{"compound": "Cs3ReO4", "space_group": "I-42m", "system": "(100) surface, 16.8 Å film", "method": "HSE06 hybrid DFT", "calculated minimum vertical band gap [eV]": 2.048}
{"compound": "S", "space_group": "C2221", "method": "r²SCAN+D3(BJ)", "remark": "doubtful: it relaxed to a cell whose proportions differ from the given one's by over 8%", "calculated minimum vertical band gap [eV]": 2.031}
{"compound": "barium lanthanum niobium oxide Ba2LaNbO6", "space_group": "C2/m", "system": "uniaxially strained by +1% along [010]", "method": "HSE06 hybrid DFT", "calculated minimum vertical band gap [eV]": 4.659}
{"compound": "cadmium tin fluoride CdSnF6", "space_group": "P312", "system": "in the MgSnF6 lattice", "method": "DD-RSH-CAM", "calculated minimum vertical band gap [eV]": 10.47}
{"compound": "lead tin sulfide PbSnS2", "space_group": "R-3m", "method": "HISS", "calculated minimum vertical band gap [eV]": 0.392}
{"compound": "3R-GaSe", "experiment": "band gap = 2.01 eV (295 K, photoluminescence peak)", "method": "r²SCANh", "calculated minimum vertical band gap [eV]": 1.940}
{"compound": "Pb7Se3Te4", "space_group": "R-3m", "method": "TM", "calculated minimum vertical band gap [eV]": 0.712}
{"compound": "lithium actinium iron hydride LiAcFeH6", "space_group": "P3m1", "method": "HSE06 hybrid DFT", "calculated minimum vertical band gap [eV]": 2.822}
{"compound": "potassium gallium selenide KGaSe2", "space_group": "C2/c", "system": "under biaxial strain of +2.4% in the (001) plane, other dimensions fixed", "method": "DFT-LDA", "calculated minimum vertical band gap [eV]": 2.188}
{"compound": "AsGa3P2", "space_group": "P3m1", "system": "under biaxial strain of +3% in the (0001) plane, other dimensions fixed", "method": "HSE06 hybrid DFT", "calculated minimum vertical band gap [eV]": 1.639}
{"compound": "HgPb3S2Se2", "space_group": "R3m", "method": "LDA+SOC", "calculated minimum vertical band gap [eV]": 0.547}
{"compound": "β-Mg2O7V2", "system": "(010) in-plane biaxial strain of -1%", "method": "HSE06 hybrid DFT", "calculated minimum vertical band gap [eV]": 4.328}